Calculated properties

crystal	space group	method	result	measured
SmBi(AsO4)2	No. 82	DFT-r2SCAN	ε_inf 4.33; min. optical phonon freq. 93 cm⁻¹; highest phonon frequency at Γ with the non-analytical term correction 877 cm⁻¹; width of the negative-permittivity region between 770 and 1250 cm⁻¹ 64 cm⁻¹	-
KNa2B3O6	No. 1	DFT-r2SCAN	ε_inf 2.36; min. optical phonon freq. 63 cm⁻¹; highest phonon frequency at Γ with the non-analytical term correction 1569 cm⁻¹; inverse effective dielectric constant (1/ε∞ − 1/ε_0) 0.277	-
B2 KF	-	DFT-r2SCAN	ε_inf 2.11; min. optical phonon freq. 164 cm⁻¹; highest phonon frequency at Γ with the non-analytical term correction 323 cm⁻¹; inverse effective dielectric constant (1/ε∞ − 1/ε_0) 0.351	KF (Fm-3m): electronic permittivity 1.85
Ga2S3	No. 15	DFT-r2SCAN	ε_inf 5.57	Ga2S3 (γ, F-43m): electronic permittivity 5.8 (298 K, infrared reflectivity)
NaCaVO4	Cmcm	DFT-r2SCAN	ε_inf 3.15; frequency of the lowest-lying optic mode at the zone centre 60 cm⁻¹; highest phonon frequency at Γ with the non-analytical term correction 960 cm⁻¹	-
MgGeTe2	No. 166	DFT-r2SCAN	ε_inf 16.29	-
Tb2Cd3Si3O12	No. 230	DFT-PBEsol	ε_inf 3.99; frequency of the lowest-lying optic mode at the zone centre -23 cm⁻¹; highest phonon frequency at Γ with the non-analytical term correction 947 cm⁻¹	-
Ca2Te3O8	No. 15	DFT-HSE06	ε_inf 3.00; frequency of the lowest-lying optic mode at the zone centre 38 cm⁻¹; highest phonon frequency at Γ with the non-analytical term correction 814 cm⁻¹	-
KTa3O5F6	No. 174	DFT-r2SCAN	ε_inf 2.78; frequency of the lowest-lying optic mode at the zone centre 31 cm⁻¹; highest phonon frequency at Γ with the non-analytical term correction 941 cm⁻¹; mean polar phonon frequency 86 cm⁻¹	-
Na3CuSn2S6	No. 173	DFT-r2SCAN	ε_inf 6.47; min. optical phonon freq. 36 cm⁻¹; highest phonon frequency at Γ with the non-analytical term correction 332 cm⁻¹; largest principal refractive index 2.72; mean Born dynamical charge on Sn 3.84 e	-
Hg3(SCN)2	No. 12	DFT-r2SCAN	ε_inf 6.22	-
ThHgAsP	No. 156	DFT-HSE06	ε_inf 14.05; frequency of the lowest-lying optic mode at the zone centre 37 cm⁻¹; highest phonon frequency at Γ with the non-analytical term correction 338 cm⁻¹	-
BiCl2F	No. 11	DFT-r2SCAN	ε_inf 4.61	-
Ba2MgB2S6	No. 166	DFT-HSE06	ε_inf 4.62; frequency of the lowest-lying optic mode at the zone centre -42 cm⁻¹; highest phonon frequency at Γ with the non-analytical term correction 904 cm⁻¹	-
KAs4O6Cl	No. 191	DFT-r2SCAN	ε_inf 3.53	-
Ca2BeGe2O7	P-421m	DFT-PBEsol	ε_inf 3.34; frequency of the lowest-lying optic mode at the zone centre 68 cm⁻¹; highest phonon frequency at Γ with the non-analytical term correction 859 cm⁻¹; inverse effective dielectric constant (1/ε∞ − 1/ε_0) 0.202	-
MgBr2O4	P21/c	DFT-r2SCAN	ε_inf 3.09; frequency of the lowest-lying optic mode at the zone centre 38 cm⁻¹; highest phonon frequency at Γ with the non-analytical term correction 787 cm⁻¹	-
AgBiS2	No. 166	DFT-r2SCAN	ε_inf 14.64; min. optical phonon freq. 61 cm⁻¹; highest phonon frequency at Γ with the non-analytical term correction 253 cm⁻¹; vibrational frequency of Ag with all other atoms fixed 62 cm⁻¹	-
LiICl4	P-1	DFT-r2SCAN	ε_inf 3.79	-
CdAlCl4	No. 12	DFT-r2SCAN	ε_inf 2.93	-
NH4NaI2	No. 216	DFT-r2SCAN	ε_inf 3.36	-
RbCu3Br4	No. 23	DFT-r2SCAN	ε_inf 3.83	-
zinc-blende GeC	-	DFT-r2SCAN	ε_inf 7.55; frequency of the lowest-lying optic mode at the zone centre 672 cm⁻¹; highest phonon frequency at Γ with the non-analytical term correction 794 cm⁻¹; inverse effective dielectric constant (1/ε∞ − 1/ε_0) 0.0376	-
RaSrMg2S4	No. 8	DFT-r2SCAN	ε_inf 4.35	-
calciotantite (CaTa4O11)	-	DFT-r2SCAN	ε_inf 4.74; frequency of the lowest-lying optic mode at the zone centre 63 cm⁻¹; highest phonon frequency at Γ with the non-analytical term correction 908 cm⁻¹	-
LiNbIrIn	F-43m	DFT-r2SCAN	ε_inf 22.50; frequency of the lowest-lying optic mode at the zone centre 166 cm⁻¹; highest phonon frequency at Γ with the non-analytical term correction 405 cm⁻¹	-
Li2Pb2Te3	No. 164	DFT-r2SCAN	ε_inf 11.53; frequency of the lowest-lying optic mode at the zone centre 37 cm⁻¹; highest phonon frequency at Γ with the non-analytical term correction 372 cm⁻¹; mean polar phonon frequency 41 cm⁻¹	-
Li2W4O13	No. 5	DFT-r2SCAN	ε_inf 4.37; frequency of the lowest-lying optic mode at the zone centre 37 cm⁻¹; highest phonon frequency at Γ with the non-analytical term correction 1053 cm⁻¹; mean polar phonon frequency 97 cm⁻¹	-
ScSn2TaO6	No. 160	DFT-r2SCAN	ε_inf 5.50; frequency of the lowest-lying optic mode at the zone centre 67 cm⁻¹; highest phonon frequency at Γ with the non-analytical term correction 810 cm⁻¹	-
PdP2	No. 15	DFT-r2SCAN	ε_inf 18.48; frequency of the lowest-lying optic mode at the zone centre 121 cm⁻¹; highest phonon frequency at Γ with the non-analytical term correction 462 cm⁻¹	-
Ca2Ta2O7	No. 4	DFT-r2SCAN	ε_inf 4.17; frequency of the lowest-lying optic mode at the zone centre 48 cm⁻¹; highest phonon frequency at Γ with the non-analytical term correction 901 cm⁻¹; mean polar phonon frequency 105 cm⁻¹; ε_ionic 26.0	-
K2GeO2S	No. 12	DFT-r2SCAN	ε_inf 2.83; frequency of the lowest-lying optic mode at the zone centre -4 cm⁻¹; highest phonon frequency at Γ with the non-analytical term correction 808 cm⁻¹; static birefringence Δn(0) 0.44	-